Compound & Space group & System & Functional & Remark & Result & observed \\
\hline
TlCu(SO4)(OH) & P21/m & - & r2SCAN+rVV10 & - & elastic constant C11 73.9 GPa; elastic constant C12 32.2 GPa; elastic constant C13 34.4 GPa; elastic constant C22 98.9 GPa; elastic constant C23 27.7 GPa; elastic constant C33 61.6 GPa & - \\
InGa2AlAs4 & P3m1 & - & PET-MAD-S 1.6 (machine-learned potential) & - & formation energy -0.4 eV/atom & - \\
Pd3Au3Zn2Al4 & P-3m1 & - & r2SCAN & - & mass density 10.65 g/cm^3; E_hull (compound itself excluded from the hull) 59 meV per atom; crystal binding energy relative to isolated atoms 3.87 eV/atom; electronic density of states at the Fermi level N(EF) 0.23 per eV per atom & - \\
C9H5Cl2NO & P2/c & - & r2SCAN+rVV10 & - & calculated lowest direct bandgap 2.33 eV & - \\
Hf2Co5AlB2 & P4/mbm & - & r2SCAN & - & formation energy -0.5 eV/atom & - \\
LaAu2ZnSi & I-4m2 & - & r2SCAN & - & average La Bader charge 1.68 e; average Au Bader charge -1.20 e; average Zn Bader charge 0.35 e; average Si Bader charge 0.36 e & - \\
zircon-type YVO4 & - & neutral vacancy on the O sublattice & PBE0 & - & change in net magnetic moment per vacancy 0.00 μ_B & - \\
Gd(SO4)Cl & P21/c & - & r2SCAN & - & electric field gradient (EFG) Vzz at gadolinium nuclei -10.8 ×10²¹ V/m²; EFG asymmetry parameter η at the Gd site 0.36; magnitude of CQ(Gd) 331 MHz; highest ν_NQR(Gd) 169 MHz; electric field gradient (EFG) Vzz at sulfur nuclei 1.85 ×10²¹ V/m²; EFG asymmetry parameter η at the S site 0.48 & - \\
In3Ga2AlN6 & Pmm2 & - & r2SCAN & - & effective mass of electrons 0.11 m₀ & - \\
NaSrAg2Te4 & I4mm & - & r2SCAN+rVV10 & - & ratio of absorption cross-section to particle volume for a small sphere suspended in water at wavelengths of 400 to 700 nm 22 μm²/μm³; ratio of absorption cross-section to particle volume for a small sphere suspended in water at wavelengths of 700 to 1350 nm 7.6 μm²/μm³ & - \\
Ca3Sc2Ge3O12 & Ia-3d & neutral vacancy on the Sc sublattice, Sc-rich & r2SCAN & - & unrelaxed formation energy E_f 16.20 eV; net moment change 1 μ_B & - \\
RbVCl3 & P63/mmc & - & r2SCAN+U+rVV10 & - & effective mass of electrons 6.00 m₀ & - \\
Ti5Ir6Al & Immm & - & PBEsol & - & density of states within about 0.4 eV of the Fermi energy 0.639 states/eV per atom; arithmetic mean of the Voigt and Reuss shear moduli 105.8 GPa; Young's modulus E in the Hill approximation 278.2 GPa; Hill-averaged Poisson ratio 0.314; polycrystalline longitudinal sound velocity 5.348 km/s; shear sound speed (polycrystalline) 2.785 km/s & - \\
Pt (001) in contact with BaF2 (111) (fluorite type) & - & - & r2SCAN+rVV10 & this method failed a lab check: a work of adhesion's change between two substrates & interfacial work of separation 0.62 J m-2; work of adhesion Wad (at most 2γ_metal) 0.62 J m-2; θc 139 deg & - \\
Y2Cu2Se & P-6m2 & - & r2SCAN & - & atomic volume 21 Å³/atom & - \\
trigonal TiSe2 (0001)/hexagonal Ti2AlN (0001) junction & - & - & r2SCAN+rVV10 & - & interfacial work of separation 2.53 J m-2; closest atomic contact across the interface 2.44 Å; contact potential difference Φ(TiSe2) − Φ(Ti2AlN) 0.661 eV & - \\
Ag3InAl2Se6 & I-4 & electrons in the conduction band & HSE06+SOC & - & S at carrier concentration 1e+18 cm⁻³ and T = 300 K -258 μV/K; S at carrier concentration 1e+19 cm⁻³ and T = 300 K -96 μV/K; S at carrier concentration 1e+20 cm⁻³ and T = 300 K -25 μV/K & - \\
tetragonal In (101)/cubic Be2C (111) junction & - & - & r2SCAN+rVV10 & - & closest atomic contact across the interface 2.73 Å; interfacial dipole shift 0.808 eV & - \\
VMo2S4 & C2/m & - & r2SCAN & - & atomic volume 17 Å³/atom & volume 16.03 Å³/atom (diffraction) \\
Fe2NiPt8 & C2/m & - & r2SCAN & - & maximum ρλ over the transport axes 18.9 ×10⁻¹⁶ Ω m²; current spin polarisation P 31 % & - \\
Ca2MgAl2Si3O12 & P-1 & (010) surface, ending in 2 O over MgAlO2 & r2SCAN & - & shift of the outer O atoms toward the vacuum, relative to the slab midplane 0.04 Å & - \\
La2Mg4RuPt & Amm2 & - & r2SCAN & - & Re εr at 633 nm wavelength -2.5; imaginary part of the dielectric function at 633 nm 17 & - \\
MgAgGaSe3 & Cm & - & rMS-RPBEl & - & hole effective mass (harmonic mean over directions) 0.854 m₀ & - \\
HfSnS4 & P-3m1 & +0.5% biaxial strain in the (0001) plane & r2SCAN+D3(BJ) & - & strain along the (0001) plane normal -0.282 % & - \\
Ti5WRu6 & Immm & - & HSE06 & - & atomic volume 14 Å³/atom & - \\
BiSnSbO6 & P-31c & at 600 K & r2SCAN & - & intragrain lattice thermal conductivity along a for a grain size of 100 nm 2.8 W/m·K; κL along b in a single 100 nm grain 2.8 W/m·K; lattice contribution to the thermal conductivity along c within one grain of size 100 nm 2.3 W/m·K & - \\
LBO (LiB3O5) & Pna21 & at 300 K & r2SCAN & - & intragrain lattice thermal conductivity along a for a grain size of 100 nm 3.5 W/m·K; κL along b in a single 100 nm grain 3.5 W/m·K; lattice contribution to the thermal conductivity along c within one grain of size 100 nm 5.1 W/m·K & - \\
NiCo8S8 & Fm-3m & - & r2SCAN & - & maximum sphere-projected spin moment 0.48 μ_B & - \\
Cr3Se2S2 & C2/m & - & r2SCAN & metallic, and in good metals electrons carry most of the heat & Pugh's ratio B/G 2.00; longitudinal speed of sound 5.20 km/s; vt 2.85 km/s; Debye sound velocity vD 3.18 km/s; TD 358 K; minimum lattice thermal conductivity 0.87 W/m·K & - \\
Ga2Al3O8 & C2/m & - & r2SCAN & metallic, and in good metals electrons carry most of the heat & Pugh's ratio B/G 2.22; longitudinal speed of sound 8.20 km/s; vt 4.35 km/s; Debye sound velocity vD 4.86 km/s; TD 678 K; minimum lattice thermal conductivity 2.1 W/m·K & - \\
Mn6Ga5 & P63/mmc & - & r2SCAN & - & magnetic moment per atom 0.0 Bohr magnetons per atom & - \\
TiNb3 & Fm-3m & - & r2SCAN & - & avg. Bader vol. (Ti) 12.1 Å3; avg. Bader vol. (Nb) 19.8 Å3 & - \\